Simulation summary

Formula; Symmetry; System; Functional; Remark; Result; measured
Ti6PdGaN2 (titanium palladium gallium nitride); Fm-3m; -; r2SCAN; -; "EFG Vzz (Ti) -8.51 ×10²¹ V/m²; electric field gradient asymmetry η at the titanium nucleus 0.36; magnitude of CQ(Ti) 50.8 MHz; highest nuclear quadrupole resonance frequency of titanium 10.7 MHz; EFG Vzz (Pd) 0.00 ×10²¹ V/m²; EFG Vzz (Ga) 0.00 ×10²¹ V/m²"; -
CaO9Si4; P-6c2; -; HSE06; -; calculated bandgap 6.25 eV; -
monoclinic CuMnO2; -; -; HSEsol; -; bulk modulus B0 136 GPa; bulk modulus 116 GPa (monoclinic distorted delafossite, powder, synchrotron XRD in diamond anvil cell)
LaCuMgTe3; P21/m; -; r2SCAN and r2SCAN+rVV10; -; low-frequency dielectric constant 18.6; -
YSc4In15; P4/mmm; -; r2SCAN; -; "reflectance at 450 nm 61 %; reflectance at 550 nm 71 %; reflectance at 633 nm 72 %; reflectance at 650 nm 71 %"; -
intermetallic Nb2RuAu; P4/mmm; -; r2SCAN; -; electric field gradient asymmetry η at the ruthenium nucleus 0.00; -
Ta2Te3 (tantalum telluride); C2/m; -; r2SCAN+D4; -; "sliding energy barrier 1.83 meV/Å²; energy barrier for interlayer sliding at the more resistant gap if two exist 1.83 meV/Å²"; -
Sr3PdPt8; R-3m; -; r2SCAN; -; "reflectance at 450 nm 54 %; reflectance at 550 nm 60 %; reflectance at 633 nm 63 %; reflectance at 650 nm 64 %"; -
YRu2Ge3; Cmcm; -; r2SCAN; -; "yttrium 4d occupation number per atom 2.1; occupied Y 4d band center relative to the Fermi level -2.74 eV; ruthenium 4d occupation number per atom 7.5; occupied Ru 4d band center relative to the Fermi level -2.56 eV; germanium 4s occupation number per atom 1.4; occupied Ge 4s band center relative to the Fermi level -8.76 eV"; -
Cu3K2O12Se4; P-1; -; r2SCAN; without LO-TO splitting; highest optical phonon frequency at Γ 860 cm-1; -
CaO10P2Sn2; Fddd; -; r2SCAN; -; "B/G 2.04; longitudinal wave speed cL 6.75 km s⁻¹; transverse elastic wave velocity vt 3.68 km s⁻¹; average acoustic velocity 4.10 km s⁻¹; TD 531 K; minimum lattice thermal conductivity κ_min 1.5 W m-1 K-1"; -
Cu(110)/YNiBi(110) stack; -; -; r2SCAN+rVV10; -; "shortest nearest-neighbor distance across the interface 2.47 angstrom; interface dipole (ID) 0.662 eV"; -
SrLi2O2 (strontium lithium oxide); I41/amd; -; RPA@r2SCAN; -; formation enthalpy -2.24 eV/atom; -
As2Ba3P4Sr3(11-20) surface; P-62m; terminated by half a layer of Sr, with 2 Sr beneath, from the bulk band edges; r2SCAN+rVV10; -; surface EA 1.65 eV; -
BGdN2; R-3c; -; r2SCAN; -; "distance to the convex hull 0.0 meV atom⁻¹; cohesive energy Ec 6.54 eV/atom; density 7.09 g/cm³"; density 7.06 g/cm³ (rhombohedral, X-ray density, X-ray diffraction)
intermetallic Ba3Au4Bi4; Immm; -; r2SCAN+rVV10; -; "barium 5p occupation number per atom 6.0; occupied Ba 5p band center relative to the Fermi level -14.27 eV; gold 5d occupation number per atom 9.8; occupied Au 5d band center relative to the Fermi level -4.79 eV; bismuth 6s occupation number per atom 1.8; occupied Bi 6s band center relative to the Fermi level -11.39 eV"; -